First-principles data

Formula & Space group & System & experimental value & Functional & Result \\
\hline
KIO$_3$ & R3c, no. 161 & - & KIO3 (P1): volume 17.76 Å³/atom (diffraction) & PET-OMAD-S (machine-learned potential) & atomic volume 16.9 Å³ per atom \\
Sr$_2$InSbO$_6$ & P2$_1$/c, no. 14 & - & band gap 4.2 eV (powder, diffuse reflectance) & DFT-r2SCAN & computed min. direct gap (incl. SOC) 2.70 eV \\
TaNi$_2$Se$_3$ & P2$_1$/m, no. 11 & - & - & r²SCAN+rVV10 & interlayer sliding barrier 2.59 meV Å⁻²; energy barrier for interlayer sliding at the more resistant gap if two exist 2.59 meV Å⁻² \\
CdGaSbTe & R3m, no. 160 & start: HSE06 & - & GW (G0W0@HSE06) & computed electronic band gap 0.92 eV \\
CoPS3 & C2/m & - & ordered moment 3.5 μB (monoclinic layered, single crystal, for Co, 10 K, single-crystal neutron diffraction) & revPBE+D3 & Co spin moment 0.73 Bohr magnetons \\
SrCa3Mg4Si8O24 & P2 & - & - & DFT-r2SCAN & zz component of the Sr electric-field-gradient tensor in its principal axis system 9.52 ×10²¹ V/m²; (V$_{xx}$ − V$_{yy}$)/V$_{zz}$ at the Sr site 0.37; magnitude of C$_Q$(Sr) 70.2 MHz; frequency of the uppermost Sr NQR line 11.6 MHz \\
C$_{14}$H$_{32}$N$_6$ & P-1, no. 2 & - & - & r²SCAN+rVV10 & second-order elastic constant C$_{24}$ 3.7 GPa; second-order elastic constant C$_{25}$ 1.9 GPa; second-order elastic constant C$_{26}$ 3.0 GPa; second-order elastic constant C$_{34}$ 6.5 GPa; second-order elastic constant C$_{35}$ 1.8 GPa; second-order elastic constant C$_{36}$ -2.1 GPa \\
Co3VSe2S2 & Cmm2 & - & - & DFT-r2SCAN & b-axis hole effective mass 1.9 m_0; hole mass along the a-axis 5.5 m_0; effective mass of holes in the c direction 9.0 m_0 \\
Ti4Ir7Si6 & Im-3m & Mg substituting for Ti, 1 in 8 & - & PET-OMAD-S (machine-learned potential) & substitutional energy 0.71 eV \\
Ba$_4$ScWReO$_{12}$ & R3m, no. 160 & - & - & r²SCAN shifted to the HSE06 gap & ordinary refractive index at 589 nm 2.29; c-axis refractive index at 589 nm 2.24 \\
Ba2Sr(BO3)2 & C2/m & - & - & DFT-r2SCAN & strongest IR peak position 1226 cm-1; absolute infrared intensity of the most intense band 2618 km/mol; IR intensity summed over all modes 7880 km/mol; highest longitudinal-optic (LO) polar mode frequency 1328 cm-1 \\
LiMg$_2$TcN$_4$ & Pmn2$_1$, no. 31 & - & - & DFT-r2SCAN & zz component of the Li electric-field-gradient tensor in its principal axis system 0.05 ×10²¹ V/m²; (V$_{xx}$ − V$_{yy}$)/V$_{zz}$ at the Li site 0.76; magnitude of C$_Q$(Li) 0.049 MHz; frequency of the uppermost Li NQR line 0.027 MHz; zz component of the Mg electric-field-gradient tensor in its principal axis system 0.58 ×10²¹ V/m²; (V$_{xx}$ − V$_{yy}$)/V$_{zz}$ at the Mg site 0.31 \\
La$_2$PTe & R-3m, no. 166 & on the lattice of La2AsTe & - & DFT-HSE06 & min. optical phonon freq. at Γ (imag. as negative) 94.87 cm-1 \\
Ni$_5$ZnGa$_4$ & P4/mmm, no. 123 & - & - & DFT-r2SCAN & second-order elastic constant C$_{11}$ 192 GPa; second-order elastic constant C$_{12}$ 169 GPa; second-order elastic constant C$_{13}$ 166 GPa; second-order elastic constant C$_{33}$ 193 GPa; second-order elastic constant C$_{44}$ 103 GPa; second-order elastic constant C$_{66}$ 104 GPa \\
BiMoO$_4$ & Cmcm, no. 63 & - & - & r²SCAN+U & zz component of the Bi electric-field-gradient tensor in its principal axis system -34.2 ×10²¹ V/m²; (V$_{xx}$ − V$_{yy}$)/V$_{zz}$ at the Bi site 0.36; magnitude of C$_Q$(Bi) 349 MHz; frequency of the uppermost Bi NQR line 57.6 MHz \\
Nb4ZnC2As & P-6m2 & - & - & DFT-r2SCAN & reflectance at 450 nm 48 %; reflectance at 550 nm 49 %; reflectance at 633 nm 53 %; reflectance at 650 nm 54 % \\
La2CoAlO6 & R-3 & at 300 K & - & r²SCAN+U & phonon thermal conductivity (κ$_{ph}$) 5.6 W/m-K; monoisotopic lattice thermal conductivity 5.6 W/m-K; lattice thermal conductivity at a grain size of 100 nm 4.8 W/m-K; phonon thermal diffusivity D$_{ph}$ 1.9 mm²/s; volumetric specific heat at constant volume 2.91 MJ/(m³ K); C$_v$-weighted anharmonic phonon linewidth as % of frequency 2.2 \\
BiBO$_3$ & P2/c, no. 13 & - & - & DFT-r2SCAN & nearest-neighbour bond length d(B–O) 1.36 angstrom; nearest-neighbour bond length d(Bi–O) 2.28 angstrom \\
NpIrSn & Amm2, no. 38 & - & - & DFT-r2SCAN & distance to the convex hull 0.0 meV/atom; crystal binding energy relative to isolated atoms 5.67 eV per atom; ρ$_{calc}$ 14.04 g/cm^3; formation enthalpy with spin-orbit coupling -0.732 eV per atom \\
ZrTi$_2$ & Cmcm, no. 63 & - & - & DFT-r2SCAN & N(E$_F$) 0.85 per eV per atom \\
ErZr$_2$Fe$_9$ (10-11) & R-3m, no. 166 & - & - & DFT-r2SCAN & work function 3.38 eV \\
HfP2O6F2 & P-3m1 & electrons & - & HSE06 with spin–orbit coupling & Seebeck coefficient at 300 K and a carrier concentration of 1e+18 cm⁻³ -547 μV/K; Seebeck coefficient at 300 K and a carrier concentration of 1e+19 cm⁻³ -350 μV/K; Seebeck coefficient at 300 K and a carrier concentration of 1e+20 cm⁻³ -169 μV/K; Seebeck coefficient at 300 K and a carrier concentration of 1e+21 cm⁻³ -34 μV/K \\
NS$_2$O & P-1, no. 2 & - & - & r²SCAN+D3(BJ) & min. optical phonon freq. at Γ (imag. as negative) 36.89 cm-1 \\
Ba2TiMoO6 & Fm-3m & - & - & DFT-r2SCAN & ρ$_{calc}$ 6.572 g/cm^3; average nearest-neighbor distance 2.174 angstrom; lattice parameter a 8.041 angstrom; mean bond length between the Ti site and its 6 nearest neighbours 2.015 angstrom \\